DFT results

With r2SCAN meta-GGA, we obtain for Ba2Ga3Pd4Zn (space group P-4m2) an E_form of -0.67 eV/atom.
Calculations on TaCoGa (space group P-6m2) with r2SCAN meta-GGA yield an E_form of -0.20 eV/atom.
Calculations on orthorhombic perovskite O3PrRh with r2SCAN meta-GGA yield an E_form of -2.32 eV/atom. In the lab, it shows a formation enthalpy of -1176 kJ/mol (extrapolated from measurements at 875 to 1,325 K, at 298 K, from a solid-state electrochemical cell).
With HSE06 hybrid DFT, we obtain for AgCo9Sn2 (space group P-3m1) (remark: doubtful) an E_form of -0.04 eV/atom.
Calculations on PtSnSe4 (space group C2/m) with r²SCAN+rVV10 yield an E_form of -0.47 eV/atom.
With PET-MAD-S 1.6 (machine-learned potential), we obtain for AlMo2Nb2W (space group Cm) an E_form of -0.05 eV/atom.
With r2SCAN meta-GGA, we obtain for Hf9Pd11 (space group I4/m) an E_form of -0.69 eV/atom.
With r2SCAN meta-GGA, we obtain for B2Ir6Sn5 (space group P-62m) an E_form of -0.30 eV/atom.
Calculations on Ge2Ir (space group Fm-3m) with PET-OMat-S (machine-learned potential) yield an E_form of -0.26 eV/atom.
With r2SCAN meta-GGA, we obtain for Mg16Cr3S19 (space group R-3m) an E_form of -1.54 eV/atom.
Calculations on BaFS2Sc (space group P4/mmm) with r2SCAN meta-GGA yield an E_form of -2.90 eV/atom.
Calculations on AlCoPtTi (space group F-43m) with SCAN (remark: not the ground state) yield an E_form of -1.11 eV/atom.
With HSE06+D3(BJ), we obtain for O2P3S3 (space group I4/mmm) an E_form of -0.14 eV/atom.
With r²SCAN+rVV10, we obtain for Cu2GaSeTe2 (space group Cc) an E_form of -0.30 eV/atom.
Calculations on AlBLi2S4 (space group I-4) with HSE06 hybrid DFT yield an E_form of -1.14 eV/atom.
With r2SCAN meta-GGA, we obtain for CuMg2Pd3 (space group P-3m1) an E_form of -0.56 eV/atom.
With r²SCAN+rVV10, we obtain for Bi2CaTe4 (space group R-3m) an E_form of -0.72 eV/atom.
With r2SCAN meta-GGA, we obtain for Al9LaNi2 (space group I4_1/amd) an E_form of -0.41 eV/atom.
With DFT (PBEsol), we obtain for B3Ca2N6NaSr2 (space group Fmmm) an E_form of -1.12 eV/atom.
Calculations on Mn3Ga (space group Pm-3m) with DFT-LDA yield an E_form of 0.07 eV/atom.
Calculations on C16H12Cl2HgN4O2 (space group P-1) with r²SCAN+rVV10 yield an E_form of -0.18 eV/atom.
With r2SCAN meta-GGA, we obtain for La4Pt3Zn (space group Pmm2) an E_form of -1.03 eV/atom.
With r2SCAN meta-GGA, we obtain for AlGe (space group Imm2) an E_form of 0.07 eV/atom.
Calculations on Y2PtCuAl4 (space group Amm2) with r2SCAN meta-GGA yield an E_form of -0.80 eV/atom.